vacancy-ordered double perovskite cesium hafnium iodide by an optimally tuned hybrid (PBE-based) => tuned short-range Hartree–Fock exchange fraction 45.0 %, ⟨r²⟩ − ⟨r⟩² of the Wannier function used for tuning 2.71 Å²
wurtzite ZnO [P63mc], +1.5% uniaxial strain along [11-20], other dimensions held by DFT (PBEsol) => lowest zone-center optical phonon frequency (negative if imaginary) 90.25 cm^-1
Rb2MoO3F2 [Pm] by r2SCAN meta-GGA => crystal density 3.70 g/cm3, formation energy ΔE<sub>cp</sub> relative to the most competing phases 3 meV per atom, E<sub>coh</sub> 4.76 eV per atom
TiPN<sub>3</sub> [Cc] by r2SCAN meta-GGA => enthalpy of formation -0.97 eV per atom
Li<sub>2</sub>TbCd<sub>4</sub> [I4/mmm] by a learned potential, which relaxed it where DFT didn't => MLIP-relaxed volume 20.65 Å^3/atom, formation energy E<sub>f</sub> from a purely MLIP-based relaxation -0.259 eV per atom, E<sub>hull</sub> (ML potential only, no DFT relaxation) 18 meV per atom
CrB-type vanadium monoboride by r2SCAN meta-GGA => electronic DOS in a window of about ±0.2 eV centered on the Fermi energy 0.275 states/eV per atom, Fermi velocity averaged over the Fermi surface 4.123 10⁵ m/s, unscreened plasma energy averaged over polarisation directions 4.078 eV, (ρλ)_avg over directions 13.85 10⁻¹⁶ Ω m²
α-germanium telluride, (0001) in-plane biaxial strain of -1% by r2SCAN meta-GGA => out-of-plane strain normal to (0001) 1.245 %
Sc<sub>2</sub>TiSiO<sub>7</sub> [Cm] by DFT (PBEsol) (remark: doubtful) => m<sub>h</sub>* (harmonic average over directions) 4.624 m_0
lithium thiophosphate [I-42m] by r²SCANh => total magnetic moment per atom 0.00 μB/atom
AgSb<sub>2</sub>Se<sub>3</sub>Cl [P2<sub>1</sub>/m] by r²SCAN, of the electrons alone, at long wavelengths => Δn 0.971, n 3.834
ordered Sn<sub>0.5</sub>Ge<sub>0.5</sub>Cl<sub>2</sub> [Amm2] by DD-r²SCANH with spin-orbit coupling => energy by which the lowest direct gap exceeds the band gap with the DD-r2SCANH functional 0.00 eV
Sr<sub>2</sub>CdN<sub>2</sub> [I4/mmm], temperature: 300, bands: hse06, carriers: holes, doping: 19 by AMSET (r²SCAN's bands fitted to HSE06's, with spin-orbit coupling) => fraction of hole scattering due to polar phonons in the pure crystal at 300 K 94 %, inverse hole lifetime due to polar phonons in the impurity-free crystal at 300 K 87.9 per ps, σ (p = 10¹⁹ cm⁻³, 300 K, AMSET) 30 S/cm, Seebeck coefficient calculated with AMSET at 300 K and a hole concentration of 10¹⁹ cm⁻³ 364 μV/K
ZrWN [P3m1] by r2SCAN meta-GGA => electronic DOS in a window of about ±0.2 eV centered on the Fermi energy 0.320 states/eV per atom, Fermi velocity averaged over the Fermi surface 6.301 10⁵ m/s, VRH shear modulus G 122.2 GPa, VRH-averaged elastic modulus E 314.3 GPa, C<sub>11</sub> 420.1 GPa, C<sub>12</sub> 106.2 GPa
orthorhombic potassium thioantimonate by r²SCAN+rVV10 => calculated lowest direct bandgap 2.67 eV
Pd(CN)2 [Fdd2] by r²SCAN+rVV10 => crystal density 3.09 g/cm3, formation energy ΔE<sub>cp</sub> relative to the most competing phases 394 meV per atom, E<sub>coh</sub> 5.52 eV per atom
Ca2MnFeSn2 [P4/nmm] by r2SCAN meta-GGA => maximum local magnetic moment 4.15 μ_B, μ<sub>0M</sub> 0.00 T, spin polarization ratio at the Fermi energy (absolute value) 0.0 %, E(lowest non-FM order) − E(FM) -186 meV per magnetic atom
Sn<sub>3</sub>S<sub>2</sub>Se<sub>4</sub> [R3] by HSE06@PBE => calculated band gap E<sub>g</sub> 1.26 eV
ScVN<sub>2</sub> [P6<sub>3</sub>/mmc] by r2SCAN meta-GGA => mean atomic volume 9.7 Å^3/atom
Na2Te [Fm-3m] by r²SCANh => calculated minimum direct energy gap 3.183 eV
Li3Pd2Br7 [P-1] by r²SCAN+rVV10 => enthalpy of formation -1.00 eV per atom
Be3B [Cmcm] by r²SCAN+rVV10 => crystal density 2.00 g/cm3, E<sub>coh</sub> 4.49 eV per atom, DOS at E<sub>F</sub> 0.115 per eV per atom
anti-NiAs-type niobium nitride, P = 8 GPa by DFT (PBEsol) => lattice constant a 2.937 Å, unit-cell parameter c 5.466 Å, crystal density 8.697 g/cm3, mean NN distance 2.178 Å, shortest Nb–X distance (X in the first shell) 2.178 Å, maximum first-shell Nb–neighbour separation r<sub>max</sub> 2.178 Å [observed: NbN (hexagonal) at ambient pressure: density 8.43 g/cm³; NbN (δ', anti-NiAs type, P63/mmc) at ambient pressure: a = 2.968, c = 5.549 Å (298 K)]
calcium titanate [R3c], temperature: 300 by Boltzmann equation in r²SCAN => lattice thermal conductivity (κ<sub>xx</sub> + κ<sub>yy</sub> + κ<sub>zz</sub>)/3 at 300 K in r2SCAN 5 W m-1 K-1 [observed: CaTiO3 (Pnma): thermal conductivity 4.7 W/(m K) (298 K)]
Ruddlesden–Popper potassium tetrafluoronickelate(II) by r2SCAN meta-GGA => mean atomic volume 14.9 Å^3/atom [observed: volume 14.99 Å³/atom (diffraction)]
LiRuSn<sub>4</sub> [I4/mcm] by r²SCAN, from the optical spectrum => Drude plasma frequency 3.65 eV
RuCo5Al6 [P4/mmm] by revPBE => electronic DOS in a window of about ±0.4 eV centered on the Fermi energy 0.403 states/eV per atom
CsRhCl<sub>3</sub> [Pm-3m] by r²SCAN+rVV10 => maximum local magnetic moment 0.57 μ_B, μ<sub>0M</sub> 0.00 T, spin polarization ratio at the Fermi energy (absolute value) 0.0 %, E(lowest non-FM order) − E(FM) -15 meV per magnetic atom
NaN3 [I4/mcm] by r2SCAN meta-GGA => electronic dielectric constant 2.71, min. optical phonon freq. 126 cm^-1, maximum phonon frequency ω<sub>max</sub> at Γ (with NAC) 2196 cm^-1, vibrational frequency of sodium moving in phase with its own copies 154 cm^-1 [observed: NaN3 (R-3m): electronic permittivity 2.2]
Hf<sub>3</sub>SiNb<sub>2</sub>N<sub>6</sub> [P-3m1], +1.5% axial strain along [11-20] at fixed cross-section by PET-OMat-S (machine-learned potential) => ΔE vs. the undeformed cell 2.460 meV per atom, applied uniaxial stress (σ > 0 for tension) 4.643 GPa
Th<sub>2</sub>Ta<sub>5</sub>N<sub>9</sub> [P4/mmm] by r2SCAN meta-GGA => enthalpy of formation -1.27 eV per atom
Ba<sub>4</sub>Nb<sub>2</sub>O<sub>9</sub> [Cm] by r2SCAN meta-GGA => total magnetic moment per atom 0.00 μB/atom
MnRuO<sub>3</sub> [R3c] by PW91 (remark: doubtful: it includes the strain energy of another functional's geometry) => enthalpy of formation -1.28 eV per atom